{"formula": "Al6Ga16In8MgPoO48", "sg": "C2, monoclinic", "xc": "HSEsol", "magnetic moment per atom [μ_B/atom]": 0.00}
{"formula": "intermetallic MnCo5Ga6", "sg": "Immm, orthorhombic", "xc": "r2SCAN meta-GGA", "magnetic moment per atom [μ_B/atom]": 0.00}
{"formula": "cesium potassium manganese chloride Cs2KMnCl6", "sg": "I4/mmm, tetragonal", "xc": "r2SCAN+U+rVV10", "magnetic moment per atom [μ_B/atom]": 0.40}
{"formula": "LaNi3Pt2", "sg": "Cmmm", "xc": "r2SCAN meta-GGA", "magnetic moment per atom [μ_B/atom]": 0.27}
{"formula": "intermetallic V2Cu5Pd", "sg": "C222, orthorhombic", "xc": "DFT (PBEsol)", "remark": "not the ground state", "magnetic moment per atom [μ_B/atom]": 0.36}
{"formula": "CrSiTe3", "sg": "R-3, rhombohedral", "xc": "HSE06+D3(BJ)", "magnetic moment per atom [μ_B/atom]": 0.60, "observed": "saturation moment per atom 0.56 μB (single crystal, 2 K, vibrating sample magnetometry)"}
{"formula": "intermetallic FeCoPd6", "sg": "P4/mmm, tetragonal", "xc": "r2SCAN meta-GGA", "magnetic moment per atom [μ_B/atom]": 0.96}
{"formula": "calcium bismuth oxide CaBi2O4", "sg": "P-1, triclinic", "xc": "r2SCAN meta-GGA", "magnetic moment per atom [μ_B/atom]": 0.00}
{"formula": "intermetallic Mn4FePtNi4", "sg": "P4mm, tetragonal", "case": "+0.8% biaxial strain parallel to (001)", "xc": "optB88-vdW", "magnetic moment per atom [μ_B/atom]": 1.93}
{"formula": "cobalt chromium oxide CoCrO4", "sg": "Cmcm, orthorhombic", "xc": "r2SCAN+U", "magnetic moment per atom [μ_B/atom]": 0.00}
{"formula": "calcium gallium neptunium chloride CaGaNpCl6", "sg": "P-31c, trigonal", "xc": "r2SCAN+rVV10", "magnetic moment per atom [μ_B/atom]": 0.44}
{"formula": "RuTh3AsO5", "sg": "P4/nmm, tetragonal", "xc": "r2SCAN meta-GGA", "magnetic moment per atom [μ_B/atom]": 0.00}
{"formula": "intermetallic FeIr6Cu", "sg": "P4/mmm, tetragonal", "xc": "rVV10", "magnetic moment per atom [μ_B/atom]": 0.38}
{"formula": "barium osmium oxide Ba3Os4O12", "sg": "Im-3m, cubic", "xc": "r2SCAN meta-GGA", "magnetic moment per atom [μ_B/atom]": 0.00}
{"formula": "intermetallic VNi3Pt3", "sg": "P6_3/m, hexagonal", "xc": "r2SCAN meta-GGA", "magnetic moment per atom [μ_B/atom]": 0.29}
{"formula": "titanium hafnium vanadium oxide TiHf2VO8", "sg": "C222, orthorhombic", "xc": "DFT-LDA", "magnetic moment per atom [μ_B/atom]": 0.08}